We ran r2SCAN+rVV10 on monoclinic Br6Cs2RbSb [P21/c] and found that its average QTAIM atomic volume of Cs is 40.5 Å3, its average QTAIM atomic volume of Rb is 27.9 Å3, its average QTAIM atomic volume of Sb is 20.2 Å3 and its average QTAIM atomic volume of Br is 43.6 Å3. We ran r2SCAN + SOC on tetragonal Cr2Pd9V [P4/mmm] and found that its V orbital magnetic moment (spin quantization axis along c) is -0.007 μB. When Fe7Ni [P4/mmm] is calculated with DFT (PBEsol) (remark: doubtful), the cell length a is 4.878 Å and the length of lattice vector c is 3.454 Å. We ran r2SCAN+rVV10 with HSE06 band edges on a cubic RbAu (110)/cubic CaSe (100) stack and found that its valence band offset ΔEv (positive if lower in the substrate) is 1.55 eV and its conduction band offset ΔEc (positive if lower in the substrate) is -1.12 eV. When monoclinic Br6Cu2Mo [C2/m] is calculated with r2SCAN+U+rVV10, the average QTAIM atomic volume of Cu is 13.1 Å3, the average QTAIM atomic volume of Mo is 15.2 Å3 and the average QTAIM atomic volume of Br is 32.3 Å3. We ran DFT (PBEsol) on rhombohedral Hg2Mg2Se3Te [R3m] (remark: without LO-TO splitting) and found that its highest Γ-point phonon frequency is 302 cm^-1. When orthorhombic KLiPuS3 [Cmcm] is calculated with r2SCAN shifted to the HSE06 gap, the calculated absorption onset relative to the band gap is 0.60 eV, the direct absorption onset at α = 10 μm⁻¹ is 2.21 eV, the 589 nm absorption coefficient due to k-conserving transitions is 0.27 per μm and the ideal solar cell efficiency for a 0.5 μm thick absorber with direct absorption only is 14.0 %. When orthorhombic Br3ClCo2 [Pmm2] is calculated with r2SCAN+U+rVV10, the E_hull is 56 meV/atom and the ρ is 4.03 g/cc. When the (1-10) surface of Na2ZrGe2O7 [P-1] (ending in O over O, from the bulk band edges) is calculated with HSE06 hybrid DFT, the surface electron affinity χ is 1.6 eV. We ran r2SCAN meta-GGA on tetragonal Al4Ga3SiSr2 [P-4m2] and found that its imaginary part of the interband dielectric function at 0.5 eV is 33, its imaginary part of the interband dielectric function at 0.75 eV is 20, its imaginary part of the interband dielectric function at 1 eV is 18, its imaginary part of the interband dielectric function at 1.25 eV is 17, its imaginary part of the interband dielectric function at 1.5 eV is 18 and its imaginary part of the interband dielectric function at 2 eV is 28. We ran r2SCAN meta-GGA on VTiSi2C4 [P3m1] (on the lattice of WTiSi2C4) and found that its near-Fermi-level density of states (DOS, window half-width ≈ 0.2 eV) is 0.296 states/eV per atom. When a native K interstitial in monoclinic Ag4K2S3 [C2/m] (at the defect's most favorable μ limit) is calculated with r2SCAN with HSE06 band edges, the formation energy at the VBM for charge state +1 is 1.08 eV and the formation energy at the VBM for charge state 0 is 1.94 eV. We ran r2SCAN meta-GGA on rhombohedral Cu3Se3TaTe [R3m] (at T = 600 K) and found that its lattice contribution to the thermal conductivity parallel to a is 2.0 W/m·K, its lattice contribution to the b-axis thermal conductivity is 2.0 W/m·K and its κL,c is 2.2 W/m·K. When rhombohedral Be3ErP3 [R-3] is calculated with r2SCAN shifted to the HSE06 gap (remark: 4f levels left out), the calculated absorption onset relative to the band gap is 0.92 eV, the direct absorption onset at α = 10 μm⁻¹ is 2.29 eV, the 589 nm absorption coefficient due to k-conserving transitions is 6.3 per μm and the ideal solar cell efficiency for a 0.5 μm thick absorber with direct absorption only is 10.9 %. We ran r2SCAN+rVV10 on amorphous Ge43As9Te25Se23 (remark: a learned potential made the glass; its conductivities tend to be high) and found that its Cahill-Pohl minimum thermal conductivity at room temperature is 0.33 W/m·K, its high-T Cahill-Watson-Pohl minimum thermal conductivity is 0.33 W/m·K, its speed of sound (longitudinal) is 2.65 km s⁻¹ and its transverse sound velocity vt is 1.47 km s⁻¹. When hexagonal AlLa6Te2 [P-62m] is calculated with r2SCAN+rVV10, the magnetisation μ0M is 0.057 T and the Fermi-level spin polarization is -6 %. We ran HSE06 with spin-orbit coupling on half-Heusler LuPtSb [F-43m] and found that its E_inv (HSE06, negative for inverted bands) is 0.32 eV, its Eg (HSE06+SOC) is 0.31 eV and its topologically nontrivial band gap calculated with HSE06 is 0.00 eV. When tetragonal CoPt9Sc2 [P4/mmm] is calculated with r2SCAN meta-GGA, the Vzz(Sc) is -0.01 ×10²¹ V/m², the Vzz(Co) is -3.47 ×10²¹ V/m², the Co-site field-gradient asymmetry parameter is 0.00, the magnitude of e²qQ/h at the Co site is 35.3 MHz and the max. NQR freq. (Co) is 7.56 MHz. When tetragonal Ga4Yb [I4/mmm] is calculated with r2SCAN meta-GGA, the ρ is 7.75 g/cc. When the 121Sb Mössbauer spectrum of monoclinic In2Mn3O14Sb3 [C2/m] is calculated with r2SCAN meta-GGA, the mean IS (vs. InSb) is 8.45 mm/s. When B33 HfPt [Cmcm] is calculated with r2SCANh, the ΔHf is -1.3 eV atom⁻¹. As measured, it has a formation enthalpy of -1.171 eV/atom (experimental value quoted from Gachon et al.). We ran r2SCAN meta-GGA on monoclinic Rb2S2O3·H2O [C2/m] and found that its O 2p PDOS per atom integrated over occupied states is 4.9 and its band center ε_2p − E_VBM of occupied O states is -3.86 eV. We ran r2SCAN meta-GGA on monoclinic MnRuSi2 [P21] and found that its ρ is 6.94 g/cc, its energy relative to competing phases is 33 meV/atom, its atomization energy per atom is 5.21 eV atom⁻¹ and its total density of states (TDOS) at EF is 0.22 per eV per atom. We ran r2SCAN shifted to the HSE06 gap on monoclinic K3LiO4Si [P21/c] and found that its refractive index extrapolated to infinite wavelength is 1.58, its ε∞ is 2.48, its index of refraction at 589 nm is 1.59, its birefringence Δn at long wavelengths is 0.005, its Δn at 589 nm is 0.005 and its Abbe number (νd) is 59. We ran r2SCAN meta-GGA on RbURuO6 [Imma] and found that its conduction-band density-of-states effective mass is 5.5 m_e, its effective density of states at the conduction band edge at room temperature is 3.3e+20 cm⁻³, its energy distance to the next-lowest conduction band with the same spin orientation is 0.09 eV, its effective mass (holes) is 1.6 m_e, its effective hole mass for density of states calculations is 4.2 m_e and its effective density of states in the valence band at room temperature is 2.2e+20 cm⁻³. When orthorhombic N4P2Sn [Cmm2] is calculated with r2SCAN meta-GGA, the conduction-band density-of-states effective mass is 2.6 m_e, the effective density of states at the conduction band edge at room temperature is 1e+20 cm⁻³, the splitting between the lowest and second-lowest conduction bands is 0.01 eV, the effective mass (holes) is 2.4 m_e, the effective hole mass for density of states calculations is 5.5 m_e and the effective density of states in the valence band at room temperature is 3.2e+20 cm⁻³. We ran r2SCAN+rVV10 on monoclinic Br3CeI [C2/m] and found that its E_hull is 123 meV/atom, its atomization energy per atom is 3.67 eV atom⁻¹, its ρ is 4.64 g/cc and its DFT+SOC formation energy is -1.630 eV atom⁻¹. When triclinic MoO5Sr2 [P1] is calculated with r2SCAN meta-GGA, the ε∞ is 3.43, the ε_ion is 5.94, the refractive index is 1.85, the birefringence δ is 0.070, the R (below Eg) is 0.089 and the αel is 14.1 Å³ per formula unit. When Ca4P2O [I4/mmm] is calculated with r2SCAN meta-GGA, the E_hull is 0.0 meV/atom, the atomization energy per atom is 4.47 eV atom⁻¹ and the ρ is 2.61 g/cc. When tetragonal Hf2PdTa [P4/mmm] is calculated with r2SCAN meta-GGA, the bulk modulus K is 154 GPa. We ran r2SCAN meta-GGA on the (100) face of tetragonal AgCr2O8Sc [I-4m2] (outermost layer O, subsurface O and AgScCr2O4) and found that its O surface-atom displacement along the outward normal, referenced to the slab center is -0.23 Å. We ran r2SCAN meta-GGA on orthorhombic PdSnZr [Pnma] and found that its magnitude of e²qQ/h at the Pd site is 27.8 MHz, its max. NQR freq. (Pd) is 7.95 MHz, its Vzz(Sn) is 7.88 ×10²¹ V/m² and its Sn-site field-gradient asymmetry parameter is 0.12.